DFT results

| Compound | Space group | System | Theory | Remark | Result | measured |
|---|---|---|---|---|---|---|
| Cs2NaAsBr2Cl4 | I4/mmm | - | hybrid DFT (HSE06) | - | computed E_g^dir 3.844 eV | - |
| PbTe2 | Pnnm, #58 | (001)-oriented surface, t_film = 11.8 Å | SCAN | - | computed E_g^dir 0.202 eV | - |
| PbZnSSe | P6_3mc, #186 | - | rVV10 | - | computed E_g^dir 1.015 eV | - |
| AuSeCl | P-1, #2 | - | HSE06+D3(BJ) | - | computed E_g^dir 1.388 eV | - |
| ordered Mg0.25Hg0.25Zn0.25Cd0.25Te | Cm, #8 | (010) biaxial strain, ε = -2% | DD-PBE0 | - | computed E_g^dir 1.298 eV | - |
| LuCuMgAs2 | P3m1 | - | HSEsol | - | computed E_g^dir 1.929 eV | - |
| TiO2 | Pna21 | - | HISS | - | computed E_g^dir 5.875 eV | TiO2 (anatase, I41/amd): smallest direct gap 3.98 eV (experiment quoted from earlier work) |
| BaHOCl | P6_3mc, #186 | - | PBEsol+D3(BJ) | - | computed E_g^dir 4.829 eV | - |
| 3R-WS2 | R3m | +2.4% uniaxial strain along [1-100] | SCAN+rVV10 | - | computed E_g^dir 1.776 eV | unstrained WS2 (3R, R3m): smallest direct gap 2.06 eV (77 K, A exciton transition energy, exciton binding not added) |
| KNiO6I | P312 | +2.4% uniaxial strain along [0001], other dimensions held | RS-DDH | - | computed E_g^dir 3.607 eV; median energy of optical excitations 6.917 eV | - |
| CaO4Cl2 | Ccce, #68 | - | GW (G0W0@r2SCAN) | - | computed E_g^dir 6.050 eV | - |
| C7H5BrO2 | P2_1, #4 | - | HSE06+D3 | - | computed E_g^dir 3.320 eV | - |
| SeOF2 (seleninyl difluoride) | P2_1/m, #11 | at a pressure of 3 GPa | rVV10 | - | computed E_g^dir 3.475 eV | - |
| YGa3N4 | R3m, #160 | - | DD-RSH-CAM | - | computed E_g^dir 2.793 eV | - |
| Sc2Te3 | Fddd | (001) surface, 18.2 Å film | HISS | - | computed E_g^dir 1.351 eV | - |
| ordered Rb0.5K0.5Br0.5I0.5 | P4/mmm, #123 | - | GW (G0W0@LDA) | doubtful: the result may have an error that comes from the set-up or the analysis | computed E_g^dir 6.247 eV | - |
| SrZrPbO5 | P-1, #2 | - | BLYP | - | computed E_g^dir 1.315 eV | - |
| SnPbSi2O8 | P2/m, #10 | - | hybrid DFT (HSE06) | - | computed E_g^dir 2.570 eV | - |
| CaO2 (calcium dioxide) | C2/c, #15 | (001) biaxial strain, ε = -4.5% | DFT-LDA | - | computed E_g^dir 2.829 eV | - |
| NaAg3HfS4 | P-43m, #215 | - | rev-vdW-DF2 | - | computed E_g^dir 1.716 eV | - |
| Pb9Sb8S21 | C2/c | +2.25% shear strain between [100] and [010] | DD-RSH-CAM | - | computed E_g^dir 2.267 eV | unstrained Pb9Sb8S21 (C2/c): band gap 1.5 eV (powder, diffuse reflectance absorption edge) |
| BaPbHgO2Cl2 | Cm | - | GW (G0W0@r2SCAN) | - | computed E_g^dir 4.358 eV | - |
| rock-salt magnesium selenide | Fm-3m, #225 | (110) biaxial strain, ε = +1.5% | SCAN | - | computed E_g^dir 3.175 eV | unstrained MgSe (zinc blende, F-43m): band gap 4.05 eV (300 K) |
| WSe2 | P-6m2 | at 8 GPa | HSEsol | - | computed E_g^dir 2.305 eV | WSe2 (2H, P63/mmc) at ambient pressure: smallest direct gap 1.78 eV (single crystal, 117 K, A exciton series limit, n = 2 to 5, thickness above 200 nm, exciton absorption series) |
| AuZnInSe3 | Cm, #8 | in the AgZnInSe3 lattice | PBEsol0 | - | computed E_g^dir 0.633 eV | - |
| SrO2 (strontium dioxide) | Immm, #71 | - | HISS | - | computed E_g^dir 5.536 eV | - |
| SiC2N4 | Pn-3m | +2% biaxial strain in the (001) plane | DFT (PBEsol) | - | computed E_g^dir 4.205 eV | - |
| Tl3TeBr | C2/m, #12 | (100) biaxial strain, ε = +1.5% | HSEsol | - | computed E_g^dir 1.071 eV | - |
| Zn2Ga2O5 | R3m, #160 | (10-10) biaxial strain, ε = -1.5% | hybrid DFT (HSE06) | - | computed E_g^dir 3.064 eV; total energy per atom referenced to zero strain 3.611 meV/atom; mean in-plane normal stress in the tension-positive convention -3.530 GPa | - |
| ordered PbSe0.5S0.25Te0.25 | Cm, #8 | +2% uniaxial deformation along [001] | optB88-vdW | - | computed E_g^dir 0.676 eV | - |
| C16Co2F24S8 | P-1 | - | r2SCAN0 | - | computed E_g^dir 2.410 eV | - |
| ordered In0.4Al0.4Ga0.2Sb0.8As0.2 | Imm2, #44 | - | DFT (r2SCAN) | - | computed E_g^dir 0.401 eV | - |